Computed values

CuAl$_3$ (P4/mmm) by PET-OMAD-S (machine-learned potential) => shear modulus (VRH average) 38.72 GPa, modulus of elasticity (Hill average) 101.7 GPa, elastic modulus C$_{11}$ 144.9 GPa, elastic modulus C$_{12}$ 67.98 GPa, elastic modulus C$_{13}$ 61.13 GPa, elastic modulus C$_{33}$ 146.4 GPa
HgBeS2 (P3m1) by LDA (remark: doubtful) => shear modulus (VRH average) 26.09 GPa, modulus of elasticity (Hill average) 70.75 GPa, elastic modulus C$_{11}$ 98.62 GPa, elastic modulus C$_{12}$ 55.93 GPa, elastic modulus C$_{13}$ 65.55 GPa, elastic modulus C$_{33}$ 216.7 GPa
rocksalt PbTe, at a pressure of 1 GPa by PBEsol => shear modulus (VRH average) 28.62 GPa, modulus of elasticity (Hill average) 71.98 GPa, elastic modulus C$_{11}$ 139.0 GPa, elastic modulus C$_{12}$ 4.79 GPa, elastic modulus C$_{44}$ 14.80 GPa; vs measured: PbTe (Fm-3m) at ambient pressure: shear modulus 22.6 GPa, C11 107.95 GPa (single crystal, 303.2 K); PbTe (rock salt, Fm-3m) at ambient pressure: Young's modulus 54.1 GPa (ultrasonic sound velocity), C44 13.43 GPa (300 K); PbTe (Fm-3m) at ambient pressure: C12 7 GPa (single crystal, 300 K)
Ba2AlGaSi2H2 (Cm) by PET-OMAD-S (machine-learned potential) => shear modulus (VRH average) 36.55 GPa, modulus of elasticity (Hill average) 87.81 GPa, highest zone-center phonon frequency of the computed cell 1238 1/cm, excess enthalpy over a mechanical mixture of P3m1 BaGaSiH and P3m1 BaAlSiH 0.408 meV/atom, Poisson's ratio (Voigt–Reuss–Hill average) 0.201, speed of sound (longitudinal, polycrystalline) 4.701 km/s